DFT results

When Na4Co7(PO4)6 (Cm) is calculated with r2SCAN+U, the atomic volume is 11.5 Å3/atom. In experiments on Na4Co7(PO4)6 (Cm), the volume is 11.48 Å³/atom (293 K, diffraction).
We ran DFT-r2SCAN on Hf4Co2NiPt (P-1) (2 + 2 superlattice) and found that its atomic volume is 16.4 Å3/atom.
When BaCu4As2 (Cmmm) is calculated with DFT-PBEsol, the atomic volume is 17.7 Å3/atom. As measured, BaCu4As2 (R-3m) has a volume of 18.09 Å³/atom (diffraction).
When C4H4BrKN2O3 (P21/c) is calculated with r2SCAN+rVV10, the atomic volume is 12.3 Å3/atom. Experimentally, it has a volume of 12.91 Å³/atom (298 K, diffraction).
We ran r2SCAN+rVV10 on As2TeSeI2 (Pm) and found that its atomic volume is 31.6 Å3/atom.
When ordered SrSi0.5Ge0.5O3 (P21) is calculated with rigid-ion Morse (force field), the atomic volume is 15.5 Å3/atom.
When In2WO5(O2) (Pna21) (no spin) is calculated with r2SCAN+rVV10, the atomic volume is 12.2 Å3/atom.
When Ba2Cu2ThSe5 (C2/m) is calculated with r2SCAN+rVV10, the atomic volume is 26.3 Å3/atom.
We ran r2SCAN-L on Y2GeMoO8 (I-4) and found that its atomic volume is 12.0 Å3/atom.
When CBrF3 (Cmc21) is calculated with SevenNet-l3i5+D3(BJ) (machine-learned potential), the atomic volume is 18.3 Å3/atom. In experiments on CBrF3 (P21/c), the volume is 17.63 Å³/atom (2 K, diffraction).
When Ta2PtAl3 (R-3m) is calculated with DFT-HSE06, the atomic volume is 15.4 Å3/atom.
We ran r2SCAN+U on PaPuO4 (I41/amd) and found that its atomic volume is 13.5 Å3/atom.